First-principles data

r2SCAN meta-GGA predicts that Ba(BF4)F (space group Pmn21) (remark: signs depend on the cell's orientation) has a linear electrooptic coefficient r33 (electronic only) of -0.23 pm/V, a linear electrooptic coefficient r51 (electronic only) of 0.13 pm/V, a linear electrooptic coefficient r13 (electronic only) of 0.13 pm/V, a linear electrooptic coefficient r23 (electronic only) of 0.05 pm/V and a linear electrooptic coefficient r42 (electronic only) of 0.05 pm/V.

PBEsol + spin-orbit coupling gives A15 Nb$_{3}$Bi an intrinsic resistivity at 300 K of 88.0 μΩ·cm.

r2SCAN+rVV10 gives cubic LaPd$_{3}$(110)/orthorhombic BiInO$_{3}$(010) (remark: this method failed a lab check: work of separation) an ideal work of separation (W$_{sep}$) of 2.15 J/m^2.

HSE06 hybrid DFT predicts that the $\mathrm{v_{O}}$ defect in barium tetratitanate (space group Pmmn) (site 4e at 0.25 0.6 0.94) (remark: further charges may be stable) has an E$_{rel}$ (h⁺ capture at q = +1) of 1.19 eV, an average phonon energy for hole capture in charge state +1 of 82 meV, a lower-bound Huang-Rhys factor for capture of a hole by the defect with charge +1 of 14.6, an emission maximum assuming radiative hole capture by a center of charge +1 of 2.53 eV and a FWHM at room temperature of the luminescence from hole capture by a centre of charge +1 of 0.77 eV.

r2SCAN meta-GGA predicts that the NiSi$_{64}$ (100) surface (space group P$\bar{4}$3m) (outermost layer NiSi$_{8}$, subsurface 8 Si and, on the other side, outermost layer 8 Si, subsurface 8 Si, 8 Si, 8 Si, 8 Si, 8 Si and 8 Si) has an average surface energy of 1.82 J/m^2 and an azimuthally averaged mean surface stress (tensile > 0) of 0.7 N/m.

r2SCAN meta-GGA predicts that Mn$_{2}$Co$_{4}$Zn$_{3}$ (space group P$\bar{3}$m1) has a formation energy of -0.04 eV/atom.

revPBE+D3 gives monoclinic TaNi$_{3}$ a mean atomic volume of 11.8 A^3/atom. Experimentally, TaNi3 (Pmmn) has a volume of 12.22 Å³/atom (diffraction).

r2SCAN meta-GGA predicts that MnNb$_{35}$N$_{18}$ (space group P1) has a mean atomic volume of 13.4 A^3/atom.